DFT results

At the PBE level, In2CuCa (space group Cmcm) shows a volume of 22.8 Å³ per atom. As measured, it has a volume of 22.09 Å³/atom (diffraction).